Computed values

When indium phosphide (space group P6₃/mmc, no. 194) (at 2 GPa) is calculated with DFT-r2SCAN, the lowest optical phonon at the zone centre (negative if imaginary) is 72.84 cm⁻¹.
We ran r2SCAN+rVV10 on BaAu₂AsSe₄ (space group I222, no. 23) and found that its unscreened plasma energy of free electrons is 1.70 eV, its least unscreened plasma energy over polarisations is 1.42 eV, its lowest plasmon is 0.54 eV, its interband onset is 0.73 eV, its width of clear window above plasmon is 0.18 eV and its sunlight absorbed by an opaque piece is 68 %.
We ran DFT-r2SCAN on Hg2RhF8 (space group P-1) and found that its calculated least direct gap is 0.59 eV and its calculated band gap with spin-orbit coupling is 0.54 eV.
We ran DFT-PBEsol on Ag₉NTe₃ (space group Pm-3m, no. 221) and found that its energy of formation is 0.30 eV per atom.
When the N_{S} defect in Sr₂YAg₅S₆ (space group C2/m, no. 12) (Wyckoff position 4i (0.13, 0, 0.45)) is calculated with DFT-HSE06 (remark: further charges may be stable), the transition level above valence band (+1/-1) is 0.29 eV and the transition level below conduction band (+1/-1) is 2.00 eV.
We ran DFT-HSE06 on Co3CrO8 (space group Cc) and found that its calculated band gap is 1.66 eV.
We ran DFT-HSE06 on La₃CeCu₂O₈ (space group Amm2, no. 38) (at 2 GPa) and found that its largest spin moment on one atom is 0.042 μB.
We ran r2SCAN+U+rVV10 on LiCuO₂ (space group P2₁/m, no. 11) and found that its shear modulus is 51 GPa and its Young's modulus is 128 GPa.
When BaMn₂SbAs (space group I4mm, no. 107) is calculated with DFT-r2SCAN (remark: not the ground state; doubtful: it relaxed to a cell whose proportions differ from the given one's by over 8%), the lowest optical phonon at the zone centre (negative if imaginary) is 69.15 cm⁻¹.
We ran r2SCAN+rVV10 on Cu2Al2Te3Se (space group C2) and found that its lattice thermal conductivity along a at 300 K by the Boltzmann equation in r2SCAN is 8.66 W/(m K), its lattice thermal conductivity along b at 300 K by the Boltzmann equation in r2SCAN is 8.02 W/(m K), its lattice thermal conductivity along c at 300 K by the Boltzmann equation in r2SCAN is 8.49 W/(m K), its free path beyond which half of the heat is carried at 300 K by the Boltzmann equation in r2SCAN is 152.8 nm, its mean lattice thermal conductivity with one isotope of each element at 300 K by the Boltzmann equation in r2SCAN is 8.57 W/(m K) and its share of the heat-carrying phonons' scattering that is by four-phonon collisions at 300 K by the Boltzmann equation in r2SCAN is 14.8 %.
We ran DFT-r2SCAN on an excess electron self-trapped as a small polaron in zinc aluminate spinel (remark: no self-trapped carrier was found) and found that its trapping energy is 0.00 eV.
We ran MACE-MPA-0 (machine-learned potential) on Ga₄TaNb₃O₁₆ (space group C2, no. 5) and found that its volume is 11.1 Å³ per atom.
When magnesium selenate (space group I-4, no. 82) (under biaxial strain of +0.75% in the (001) plane) is calculated with PBE0+SOC, the calculated smallest direct gap is 7.062 eV.
When Ta₄Mo (space group I4/m, no. 87) is calculated with DFT-r2SCAN, the permittivity at 633 nm (ε1) is -0.40 and the permittivity at 633 nm (ε2) is 17.
When NiTeS₂ (space group R-3m, no. 166) is calculated with DFT-r2SCAN, the nearest neighbours (Ni–S) is 2.34 Å and the nearest neighbours (Te–S) is 2.61 Å.
When SrSc2Te4 (space group Pnma) is calculated with DFT-r2SCAN, the electronic permittivity by r2SCAN is 9.50.
When a random substitutional alloy of (NiₓRh₁₋ₓ)₂Si (x = 0.75) (space group Pnma, no. 62) is calculated with DFT-r2SCAN, the energy of formation is -0.59 eV per atom.
We ran DFT-r2SCAN on Ca₂PdGe₃ (space group P6/mmm, no. 191) and found that its states at the Fermi level is 0.21 per eV per atom.
We ran DFT-HSE06 on Na₂LaScTe₄ (space group P2/m, no. 10) (cell parameters taken from Na₂YScTe₄) and found that its calculated smallest direct gap is 1.464 eV.
We ran DFT-r2SCAN on LaMgTl (space group P-62m) and found that its elastic constant (C11) is 86.4 GPa, its elastic constant (C12) is 26.6 GPa, its elastic constant (C13) is 35.1 GPa, its elastic constant (C33) is 92.5 GPa and its elastic constant (C44) is 46.7 GPa.
We ran DFT-r2SCAN on LaYCo (space group P2₁/m, no. 11) and found that its colour CIELAB (L*) is 77, its colour CIELAB (a*) is 0.00, its colour CIELAB (b*) is 0.00 and its colour CIELAB (C*) is 1.
We ran DFT-r2SCAN on ZrP (space group Fm-3m) and found that its volume is 18.5 Å³ per atom. Experiment gives it a volume of 18.30 Å³/atom (diffraction).
When CaAu4Sn5 (space group Immm) is calculated with DFT-r2SCAN, the volume is 25.9 Å³ per atom.
When MnAsO₄·H₂O (space group C2/c, no. 15) is calculated with r2SCAN+U, the mean phonon frequency (Mn) is 277 cm-1, the mean phonon frequency (H) is 1686 cm-1, the mean phonon frequency (As) is 329 cm-1 and the mean phonon frequency (O) is 461 cm-1.